With DFT-r2SCAN, we obtain for Mg5ZnIn (#123) a spectral reflectance R(λ) at 450 nm of 81 %, a spectral reflectance R(λ) at 550 nm of 79 %, a spectral reflectance R(λ) at 633 nm of 82 % and a spectral reflectance R(λ) at 650 nm of 82 %.
Calculations on TiHg (#123) with DFT-r2SCAN yield a volume per atom of 19 Å³/atom. Experimentally, it has a volume of 18.29 Å³/atom (diffraction).
With BEEF-vdW, we obtain for Sr2MnTeO6 (#225) (remark: not the ground state) an E_form of -2.1 eV atom⁻¹.
With DFT-r2SCAN, we obtain for Zr4AsTe5 (#12) a modulus of rigidity of 19 GPa and an E-modulus of 46 GPa.
Calculations on Ti3Nb2Ga2 (R-3m) with DFT-r2SCAN yield an E_form of -0.3 eV atom⁻¹.
Calculations on Zn5In2Te8 (#5) (temperature: 300) with r²SCAN+rVV10 yield a max. principal κL (300 K, BTE, r2SCAN) of 5.36 W/m-K, an average LTC at 300 K excluding isotope scattering, from r2SCAN Boltzmann transport calculations of 4.66 W/m-K, a τ_4ph⁻¹/τ_tot⁻¹ for heat-carrying modes (r2SCAN-BTE, T = 300 K) of 12.7 %, a phonon mean-free-path at a normalised accumulated thermal conductivity of 0.5 at 300 K (Peierls–Boltzmann equation, r²SCAN) of 106.3 nm, an aa component of the lattice thermal conductivity tensor at 300 K (BTE with r2SCAN force constants) of 5.10 W/m-K and a b-axis lattice thermal conductivity at 300 K from the Boltzmann transport equation with r2SCAN of 3.35 W/m-K.
With r²SCAN+rVV10, we obtain for cubic PdSb2(100) on cubic GaAs(100) a minimum atom–atom distance between film and substrate of 2.46 angstrom and a dipole potential step across the interface of -0.68 eV.
With r²SCAN+rVV10, we obtain for C24H38Si2 (#2) a 11 component of the elastic stiffness tensor in Voigt notation of 21.7 GPa, a 12 component of the elastic stiffness tensor in Voigt notation of 5.3 GPa, a 13 component of the elastic stiffness tensor in Voigt notation of 6.4 GPa, a 22 component of the elastic stiffness tensor in Voigt notation of 22.3 GPa, a 23 component of the elastic stiffness tensor in Voigt notation of 9.9 GPa and a 33 component of the elastic stiffness tensor in Voigt notation of 16.6 GPa.
With r²SCAN + spin-orbit coupling, we obtain for holes in Ag2CdGeTe3Se (#8) (remark: The undoped crystal's own electrons and holes change the coefficient by 10 μV/K or more up to 10¹⁸ per cm³ at 300 K, up to 10¹⁹ at 600 K and up to 10²⁰ at 900 K, and the second set's often at heavier doping and lower temperature too. Those values, of which some even have their sign reversed, hang on the gap, and on giving electrons and holes the same relaxation time. r2SCAN usually makes a gap too narrow. HSE06 gives these bands a gap of 0.50 eV) a Seebeck coefficient S at T = 300 K and doping concentration 1e+18 cm⁻³ of 315 uV/K, a Seebeck coefficient S at T = 300 K and doping concentration 1e+19 cm⁻³ of 194 uV/K, a Seebeck coefficient S at T = 300 K and doping concentration 1e+20 cm⁻³ of 102 uV/K and a Seebeck coefficient S at T = 300 K and doping concentration 1e+21 cm⁻³ of 56 uV/K.
With DFT-r2SCAN, we obtain for SrBr2·H2O (#62) a highest LO frequency of the IR-active modes of 3698 cm^-1.
Calculations on a sheet of InTe (on the lattice of InSe) with DFT-r2SCAN yield an avg. NN distance rNN of 2.782 angstrom, an out-of-plane distance between the outermost atoms of 5.843 angstrom and an average Te-site bond length (3 nearest neighbors) of 2.790 angstrom.
Calculations on Ag3Bi3ZrSe8 (R-3m) with r²SCAN+rVV10 yield a valence-band separation Ev1 − Ev2 of 0.31 eV.
With DFT-r2SCAN, we obtain for Li2BaSrH6 (Fm-3m) a number of 5p electrons per barium atom in filled states of 6.0, a VBM-referenced center of mass of the occupied Ba 5p partial DOS of -12.07 eV, a number of 1s electrons per hydrogen atom in filled states of 1.6 and a VBM-referenced center of mass of the occupied H 1s partial DOS of -2.12 eV.
Calculations on In3Al3P5Sb (#156) (ε_biax = +1.5% in the (10-10) plane) with DFT-r2SCAN yield an average DOS within approximately ±0.4 eV of the Fermi level of 0.075 states/eV per atom, a strain energy Es of 4.474 meV/atom and an average in-plane stress (σxx + σyy)/2 (tensile > 0) of 1.993 GPa.
With r²SCAN+rVV10, we obtain for Al3InS4F4 (#156) a harmonic average of the effective mass of holes over crystal directions of 2.160 m_0.
Calculations on Li2SeO4 (#148) (300 K) with DFT-r2SCAN yield a lattice thermal conductivity of 4.2 W/m-K, an isotopically pure lattice thermal conductivity of 4.2 W/m-K, a lattice thermal conductivity of a polycrystal with 100 nm grains of 2.8 W/m-K, a lattice contribution to the thermal diffusivity of 1.8 mm²/s, an isochoric heat capacity Cv of 2.34 MJ/(m³ K) and a heat-capacity-weighted anharmonic phonon linewidth as a percentage of frequency of 2.1.